Computed values

Compound & Symmetry & System & experiment & Functional & Remark & Volume [Å³/atom] \\
\hline
rock-salt magnesium telluride & - & - & MgTe (P63mc): volume 33.00 Å³/atom (diffraction) & r2SCAN & - & 26.3 \\
barium aluminum oxide & #182 & - & volume 14.88 Å³/atom (diffraction) & MACE-MPA-0 (machine-learned potential) & - & 15.5 \\
Ni3Ge & #194 & - & - & PET-OMat-S (machine-learned potential) & - & 11.4 \\
Tl2GdP2S7 & #12 & - & - & r²SCAN+rVV10 & - & 24.8 \\
Co5Cu7 & #65 & - & - & PBEsol & - & 10.9 \\
V4AuAlB2 & #187 & - & - & r2SCAN & - & 12.6 \\
NiPt5Cu4Ga2 & #12 & at 12 GPa & - & LDA & - & 12.4 \\
PbSn3Br8 & R-3m & - & - & r²SCAN+rVV10 & - & 34.2 \\
As2OS2 & P-1 & - & - & r²SCAN+rVV10 & - & 20.1 \\
K2SrP2O6 & #12 & - & - & r2SCAN & - & 15.9 \\
Ca2Ag & #139 & - & - & r²SCAN+D4 & - & 30.5 \\
Ru5Rh & #12 & - & - & PBEsol & - & 13.3 \\
Hf3Cu5 & #123 & - & - & r2SCAN & - & 15.3 \\
ordered K0.5Li0.5NbO3 & #146 & - & - & SevenNet-0+D3(BJ) (machine-learned potential) & - & 12.6 \\
MnP2O7 & #2 & - & - & r²SCAN+U & - & 12.1 \\
AgCuAl2 & #25 & - & - & PBEsol & - & 14.6 \\
RuCu3Ga5 & I-4m2 & at 20 GPa & - & PBEsol & - & 13.5 \\
Li6C3Cl2 & #12 & - & - & PBEsol & - & 14.7 \\
ordered Hf0.8Zr0.2SSe & #156 & - & - & r²SCAN+D3(BJ) & - & 23.8 \\
YScAg2 & #123 & - & - & r2SCAN & - & 21.9 \\
Zr6C2N & #162 & - & - & r2SCAN & - & 17.0 \\
Ac5Sn2O12 & #12 & - & - & r2SCAN & - & 17.2 \\
Y6NiSe3S2 & #12 & - & - & r2SCAN & - & 23.0 \\
elemental sulfur & #20 & -1.5% biaxial strain in the (001) plane & unstrained S (Fddd): volume 25.78 Å³/atom (diffraction) & HSE06+D3 & - & 27.3 \\
CrWSb4 & I422 & - & - & r2SCAN & - & 21.1 \\
Fe2Ni2Tl & #166 & - & - & SevenNet-0 (machine-learned potential) & - & 13.9 \\
PaNbO5 & #62 & no spin & - & r2SCAN & - & 14.2 \\
α-Zn3P2 & P42/nmc & - & volume 18.59 Å³/atom (diffraction) & HSE06 & - & 18.7 \\
Ti6ON5 & #12 & - & - & r2SCAN & - & 9.6 \\
dipotassium magnesium dicarbonate & #166 & - & - & r2SCAN & - & 12.0 \\
ordered Rb0.5K0.5FeCl4 & #12 & - & - & r²SCAN+U+rVV10 & - & 30.8 \\
indium(II) selenide & #12 & -3% uniaxial strain along [001] & - & rVV10 & doubtful: it relaxed to a cell whose proportions differ from the given one's by over 8% & 27.5 \\